Mn$_2$CoGa (F$\bar{4}$3m, no. 216) (+2.4% biaxial strain parallel to (111)) was studied in PBEsol+SOC, where its net moment equals 1.88 μB/atom. When unstrained Mn2CoGa (F-43m) is measured, the saturation moment per atom is 0.5125 μB (polycrystal, 5 K, SQUID VSM magnetisation).

Within r²SCAN, Nb3Pd4C3 (Pbcm) is found to have a net moment of 0.00 μB/atom.

BaCdBi$_2$ (I4/mmm, no. 139) was studied in r²SCAN, where its net moment equals 0.00 μB/atom.

Within r2SCAN+rVV10, Rb2OsCl5F (I4mm) is found to have a net moment of 0.00 μB/atom.